Compound  Space group  Case  experiment  Functional  Remark  net magnetic moment μ [Bohr magnetons per atom]
MgTiRh  P4/nmm  -  -  DFT (r2SCAN)  -  0.00
Ta2IrCo3  R-3m, no. 166  -  -  DFT (r2SCAN)  -  0.77
MoB  Pnma, no. 62  -  -  DFT (r2SCAN)  -  0.00
WMnAl2  P4mm, no. 99  -  -  DFT (r2SCAN)  -  0.00
SrCuO6I  P312, no. 149  (11-20) face, 10.3 Å thick  -  HISS  -  0.11
ilmenite-type NaBiO3  -  -  -  DFT (r2SCAN)  -  0.00
AlVO3  C2/c, no. 15  -  -  r2SCAN+U  -  0.00
AuRuF6  C2/m, no. 12  -  -  r2SCAN+rVV10  -  0.00
B20 MnSi  -  -  saturation moment per atom 0.2 μB (magnetization measurement)  DFT (LDA)  -  0.34
C15 ZrFe2  -  -  saturation moment per atom 1.07 μB (C15, 4.2 K)  r2SCAN+D3  -  1.17
Na3TeF  Pm-3m, no. 221  -  -  DFT (r2SCAN)  -  0.00
Mn2CrGeS6  R3, no. 146  uniaxial [0001] strain of +4.5%, laterally clamped  -  DFT-PBEsol  -  0.68
Nb2MoC2Cl2  R-3m, no. 166  -  -  r2SCAN+rVV10  the magnetic order is undecided  0.06
Fe6CoIrPt  P-3m1, no. 164  -  -  DFT (r2SCAN)  -  2.36
hcp Gd  P6_3/mmc, no. 194  -  saturation moment per atom 7.63 μB (low-temperature saturation magnetization)  DFT (r2SCAN)  -  7.93
CsGdBeF6  P2_1/m, no. 11  -  -  DFT (r2SCAN)  -  0.78